DFT results

According to r²SCAN+rVV10, AlLa$_2$Se (Cmcm) has a calculated band gap of 0.00 eV. According to r²SCAN+rVV10, I4/mmm Sr2ZnN2(110) on Fm-3m KI(110) has a work of separation of 0.363 J/m², a shortest distance across of 2.91 Å and an interface dipole of 0.162 eV. According to r²SCAN shifted to the HSE06 gap, Bi$_2$Se$_3$O$_{10}$ (C2/c) has a refractive index at 589 nm (along a) of 1.98, a refractive index at 589 nm (along b) of 2.04 and a refractive index at 589 nm (perpendicular to the ab plane) of 2.11. At the r²SCAN0 level, spinel Sn$_3$N$_4$ shows a bulk modulus of 214 GPa. Experimentally, it has a bulk modulus of 158 GPa (powder, high-pressure X-ray diffraction in argon).